DFT results

formula & space group & functional & unit-cell edge length a [Å] & c-axis lattice parameter [Å] & crystal density [g/cm^3] & average nearest-neighbor distance ⟨d$_{NN}$⟩ [Å] & min. Ca–1NN distance [Å] & maximum first-shell bond length around calcium [Å] & expt. \\
\hline
dolomite CaMgC$_{2}$O$_{6}$ & R$\bar{3}$ & PBEsol & 4.818 & 15.85 & 2.882 & 1.480 & 2.369 & 2.369 & a = 4.808, c = 16.022 Å (diffraction), density 2.8 g/cm³ (dolomite, average for mineral) \\